Within DFT-r2SCAN, Ba3Ca4 [I4/mmm] is found to have a D_calc of 2.56 g cm⁻³.
The Zr self-interstitial in BaZrO3 [I4/mcm, #140] was studied in r²SCAN with HSE06 band edges (remark: further charges may be stable), where its zero-phonon line energy E_ZPL for capture of a hole by the defect with charge +3 equals 3.55 eV, its reorganization energy for hole capture by the q = +3 defect equals 1.61 eV, its mean phonon energy ħω for hole capture at q = +3 equals 31 meV, its lower limit of the Huang-Rhys parameter for hole capture at q = +3 equals 51.8, its classical NMP hole-capture barrier (initial charge state +3) equals 0.59 eV and its peak emission energy E_em for hole capture at charge +3 (if radiative) equals 1.95 eV.
Within DFT-r2SCAN, CdZnO2 [P3m1, #156] is found to have an average second-order on-site IFC of Cd atoms of 171 N/m, an average second-order on-site IFC of Zn atoms of 144 N/m and an average second-order on-site IFC of O atoms of 174 N/m.
In3GaTe2Se2 [R3m] was studied in PET-OMat-S+D3(BJ) (machine-learned potential), where its cell volume per atom equals 30.8 Å³/atom.
Within HSE12s, Au6InAl [P4/mmm, #123] is found to have a calculated energy band gap of 0.00 eV.
Within DFT-PBEsol, YPtAg [Cmcm, #63] is found to have an electronic density of states near the Fermi level (within about 0.2 eV) of 0.452 states/eV per atom, a Hill-averaged shear modulus G_H of 38.68 GPa, an aggregate Young's modulus Y (VRH) of 104.6 GPa, a direction-averaged Drude plasma frequency of 4.154 eV, a mean ρ_0 × λ over crystal directions of 18.16 10⁻¹⁶ Ω m² and a ν (Hill average) of 0.352.
CuIn5Te8 [P-42m, #111] was studied in r²SCAN and r²SCAN+rVV10, where its total (electronic + ionic) dielectric constant equals 13.0.
Ta2VPt [P42/mmc, #131] was studied in DFT-r2SCAN, where its total magnetic moment per atom equals 0.00 μB per atom.
Within DFT-r2SCAN, CrB-type MnB is found to have a total magnetic moment per atom of 1.05 μB per atom. When MnB (Cmcm) is measured, the saturation moment per atom is 0.77 μB (10 K, vibrating-sample magnetometry).
BaMg5Ag2 [Immm, #71] was studied in DFT-r2SCAN, where its formation energy equals -0.15 eV/atom.
Within DFT-r2SCAN, Hf2CuGa3 [R-3m, #166] is found to have an Im ε_inter at ħω = 0.5 eV of 48, an Im ε_inter at ħω = 0.75 eV of 51, an Im ε_inter at ħω = 1 eV of 34, an Im ε_inter at ħω = 1.25 eV of 20, an Im ε_inter at ħω = 1.5 eV of 24 and an Im ε_inter at ħω = 2 eV of 18.
La4B2CI5 [C2/m, #12] was studied in r²SCAN+rVV10, where its density of states at the Fermi level equals 0.11 per eV per atom.
Fr3LaNb2O8 [P-3m1, #164] was studied in DFT-r2SCAN, where its E above hull equals 6 meV/atom, its D_calc equals 5.91 g cm⁻³ and its energy of formation including the spin-orbit interaction equals -2.782 eV/atom.
Within DFT-r2SCAN, recoil-free γ-ray resonance absorption by tin-119 in ZnIn8Sn2 [C2/m, #12] is found to have a Sn Mössbauer isomer shift with respect to CaSnO3 or SnO2 of 2.74 mm/s, a Mössbauer quadrupole splitting of tin of -0.50 mm/s, an electric field gradient V_zz at Sn of 5.57 ×10²¹ V/m² and an electric field gradient asymmetry η at the tin nucleus of 0.71.
Hf2ZrSi2 [P4/mbm, #127] was studied in DFT-r2SCAN, where its B_0 equals 144 GPa.
Within r²SCAN+rVV10, Cd2Zn2Te3Se [C2] (at 300 K) is found to have a frequency at which the normalised accumulated lattice thermal conductivity reaches 50% of 27 1/cm and a frequency at which the normalised accumulated lattice thermal conductivity reaches 90% of 74 1/cm.
Within DFT-r2SCAN, Mg3Bi [P63/mmc, #194] is found to have a mean Bader atomic volume of magnesium of 14.3 Å³ and a mean Bader atomic volume of bismuth of 53.5 Å³.
BaMn3(PO4)3 [Imma] was studied in r²SCAN+U, where its calculated E_g (direct) equals 0.34 eV.
N at an interstitial site in amorphous La40O60 was studied in DFT-HSE06 (remark: this method missed its lab check; a learned potential made the glass), where its 1σ site-to-site variation in the vertical trap level above E_V, charge state change 0 to +1 equals 0.23 eV, its 1σ site-to-site variation in the vertical trap level above E_V, charge state change 0 to -1 equals 0.24 eV, its 1σ site-to-site variation in the vertical trap level above E_V, charge state change -1 to 0 equals 0.26 eV, its 1σ site-to-site variation in the vertical trap level above E_V, charge state change -2 to -1 equals 0.11 eV, its 1σ site-to-site variation in the vertical trap level above E_V, charge state change -2 to -3 equals 0.32 eV and its 1σ site-to-site variation in the vertical trap level above E_V, charge state change -3 to -2 equals 0.12 eV.
The (010) surface of C8H7NdO9 [P-1, #2] (Nd termination above HO3) was studied in r²SCAN+rVV10, where its perpendicular relaxation of the outermost neodymium atoms away from the slab's central plane equals -0.68 angstrom.
3R-InSe was studied in r²SCAN+D4, where its formation energy equals -0.67 eV/atom. When InSe (R3m) is measured, the formation enthalpy is -118 kJ/mol (rhombohedral, 298 K).
Hf2GaN [P63/mmc, #194] was studied in DFT-r2SCAN, where its formation energy equals -1.22 eV/atom.
La2Pt3AuGa4 [P-4m2, #115] was studied in DFT-r2SCAN, where its Im ε_inter at ħω = 0.5 eV equals 97, its Im ε_inter at ħω = 0.75 eV equals 56, its Im ε_inter at ħω = 1 eV equals 38, its Im ε_inter at ħω = 1.25 eV equals 27, its Im ε_inter at ħω = 1.5 eV equals 18 and its Im ε_inter at ħω = 2 eV equals 12.
Within DFT-r2SCAN, the (20-1) surface of Zr5Mo [C2/m, #12] (Zr termination above Zr and Zr) is found to have an E_vac − E_F of 4.01 eV.
A Ga-on-In substitution in MgZrIrIn [F-43m, #216] (in the growth that favours it most) was studied in r²SCAN with HSE06 band edges, where its E_form (E_F at midgap) equals 0.15 eV.
The (110) surface of Y5Ga3 [C2/m, #12] (Y2Ga2 termination above Y) was studied in DFT-r2SCAN, where its E_vac − E_F equals 3.33 eV.
Within DFT-r2SCAN, Ba2Sr5B4S13 [C2/c] is found to have an E above hull of 0.0 meV/atom, a cohesive energy (E_coh) of 4.88 eV/atom and a D_calc of 3.39 g cm⁻³.
Within DFT-r2SCAN, LaRhAsO [P4/nmm] is found to have a density of states at the Fermi level of 0.38 per eV per atom.
Within DFT-r2SCAN, K4FeTe3 [C2/c, #15] (remark: the magnetic order is undecided) is found to have a largest site-resolved magnetic moment of 3.38 μB, a J_s of 0.03 T and an energy by which FM order is favored over the best competing order of -3 meV per magnetic atom.
CaMgB14 [Imma, #74] (at 600 K) was studied in DFT-r2SCAN, where its frequency at which the normalised accumulated lattice thermal conductivity reaches 50% equals 149 1/cm and its frequency at which the normalised accumulated lattice thermal conductivity reaches 90% equals 453 1/cm.
Within DFT-r2SCAN, CaYAl4 [F-43m] (remark: metallic, and in good metals electrons carry most of the heat) is found to have a B/G of 1.30, a longitudinal wave velocity of 6.80 km/s, a v_t of 4.19 km/s, a mean sound speed of 4.62 km/s, a T_Debye of 502 K and a theoretical minimum κ_L of 1.1 W m-1 K-1.
CaMg30FeO32 [P4/mmm] was studied in r²SCAN+U, where its electric field gradient V_zz at Ca equals 0.35 ×10²¹ V/m², its electric field gradient asymmetry η at the calcium nucleus equals 0.00, its abs(C_Q) for Ca equals 0.346 MHz, its highest Ca NQR frequency equals 0.074 MHz, its electric field gradient V_zz at Fe equals 12.9 ×10²¹ V/m² and its electric field gradient asymmetry η at the iron nucleus equals 0.00.